Calculated properties

Compound, Symmetry, Case, Theory, Remark, Result, experiment
ordered As2Te1.5Se1.5, R3m, -, "strained cells' levels (r2SCAN, without spin-orbit coupling)", -, holes' deformation potential 2.4 eV, -
C14H18Br2N2Pd, P-1, -, r2SCAN+rVV10, -, field gradient Vzz (N) -3.47 ×10²¹ V/m²; field gradient's asymmetry (N) 0.41; quadrupole coupling size (N) 1.72 MHz; highest NQR line (N) 1.46 MHz; field gradient Vzz (Br) 38.8 ×10²¹ V/m²; field gradient's asymmetry (Br) 0.14, -
Ti2Gd2O7 pyrochlore, -, -, HSE06 hybrid DFT, -, calculated least direct gap 4.49 eV; calculated band gap with spin-orbit coupling 4.42 eV, band gap = 3.5 eV (cubic pyrochlore)
La(111) in contact with V2C(111) (ζ-Fe2N type), -, -, r2SCAN+rVV10, -, work of separation 2.92 J/m²; work of adhesion (at most twice the metal's surface energy) 1.70 J/m²; contact angle 0 degrees; spacing 1.67 Å, -
BaCo2Ge2, Fddd, -, r2SCAN meta-GGA, -, states at the Fermi level 0.47 per eV per atom, -
Ba2InO3Br, P4/nmm, +2% biaxial strain in the (001) plane, r2SCAN+D3(BJ), -, "energy relative to the unstrained cell 7.353 meV/atom; mean in-plane stress, positive in tension 2.887 GPa", -
AlVB, Cmcm, -, r2SCAN meta-GGA, -, plasma frequency 3.97 eV; rms Fermi velocity 3.52 ×10⁵ m/s; resistivity times mean free path 12.9 ×10⁻¹⁶ Ω m²; lowest plasma frequency 1.88 eV; highest plasma frequency 5.32 eV; resistivity times mean free path along best axis 7.62 ×10⁻¹⁶ Ω m², -
Y2SbO2, I4/mmm, -, r2SCAN meta-GGA, -, unscreened plasma energy of free electrons 4.77 eV; least unscreened plasma energy over polarisations 0.31 eV; lowest plasmon 2.30 eV; width of clear window above plasmon 0.62 eV; sunlight absorbed by an opaque piece 46 %, -
In3MgY2, Fmmm, -, r2SCAN meta-GGA, -, bulk modulus 62 GPa, -
tetragonal BaTiO3, P4mm, Ni on Ba's site, r2SCAN with HSE06 band edges, "further charges may be stable; By its imaginary polar vibration the perfect crystal would distort at 0 K, and these numbers are for the undistorted form", transition level above valence band (+2/+1) 0.46 eV; transition level below conduction band (+2/+1) 2.85 eV; transition level above valence band (+1/0) 1.55 eV; transition level below conduction band (+1/0) 1.76 eV; transition level above valence band (0/-1) 2.92 eV; transition level below conduction band (0/-1) 0.39 eV, -
CuZr4Sc, P4/mmm, -, DFT-LDA, -, density of states within about 0.2 eV of the Fermi level 1.226 states/eV per atom, -
VLi2O2F2, Cm, -, r2SCAN+U, -, energy of formation -2.84 eV per atom, -
Mn2Ni4Zn3, P-3m1, -, r2SCAN meta-GGA, -, unscreened plasma energy of free electrons 5.89 eV; least unscreened plasma energy over polarisations 5.61 eV; lowest plasmon 14.45 eV; plasmonic quality −ε1/ε2 at 633 nm 0.18; sunlight absorbed by an opaque piece 39 %; daylight through a 10 nm film 29 %, -
MgHfRuRh, F-43m, -, r2SCAN meta-GGA, -, shear modulus 80.1 GPa; Young's modulus 208 GPa; Poisson ratio 0.30; density 10.7 g/cm³; hydrostatic bulk modulus 171 GPa; universal anisotropy index 0.02, -
PuIrSn, P-62m, -, r2SCAN meta-GGA, -, field gradient Vzz (Sn) -7.05 ×10²¹ V/m²; field gradient's asymmetry (Sn) 0.84, -
Ga5Ru4Ni, P4/mmm, -, r2SCAN meta-GGA, -, states at the Fermi level 0.72 per eV per atom, -
KO, Cmce, -, r2SCAN meta-GGA, -, lattice constant a 6.707 Å; lattice constant b 6.968 Å; lattice constant c 6.456 Å; density 2.426 g/cm³; mean distance to the nearest neighbour 2.094 Å; mean distance from K to its 6 nearest neighbours 2.691 Å, "a = 6.736, b = 7.001, c = 6.479 Å (diffraction, on the paper's own axes), density = 2.4 g/cm³"
MgTe0.756Se0.244, F-43m, random alloy, r2SCAN+rVV10, -, mixing energy 10.8 meV/atom; interaction parameter 0.117 eV per shared site; density 3.70 g/cm³; volume above Vegard's law -0.2 %, -
Cs2U3HfO12, R-3m, -, r2SCAN meta-GGA, -, "electrons per atom (filled shells, Cs 5p) 6.0; band centre from the valence band top (filled shells, Cs 5p) -6.78 eV; electrons per atom (filled shells, U 6d) 1.7; band centre from the valence band top (filled shells, U 6d) -3.20 eV; electrons per atom (filled shells, U 5f) 2.4; band centre from the valence band top (filled shells, U 5f) -1.93 eV", -
AgZn3Ga12, C2/m, -, r2SCAN meta-GGA, -, reflectance (450 nm) 87 %; reflectance (550 nm) 85 %; reflectance (633 nm) 87 %; reflectance (650 nm) 87 %, -
Sc6AsN5, P31m, +1% biaxial strain parallel to (0001), HSE06 hybrid DFT, -, calculated band gap 2.74 eV, -
CuAu(101) on Mo2B(101) (CuAl2 structure), -, -, r2SCAN+rVV10, -, work of separation 3.44 J/m²; work of adhesion (at most twice the metal's surface energy) 2.81 J/m²; contact angle 0 degrees; spacing 1.85 Å, -
Ga2La3Ge2, C2/m, -, r2SCAN meta-GGA, -, mean Bader charge (La) 1.38 e; mean Bader charge (Ga) -0.64 e; mean Bader charge (Ge) -1.42 e, -
CaCsN3O6, R3, "K at the Cs position (K_Cs), on 1 of 4 sublattice sites", HSE06 hybrid DFT, -, calculated widest gap near the Fermi level 4.711 eV; calculated gap between filled and empty levels 4.711 eV, -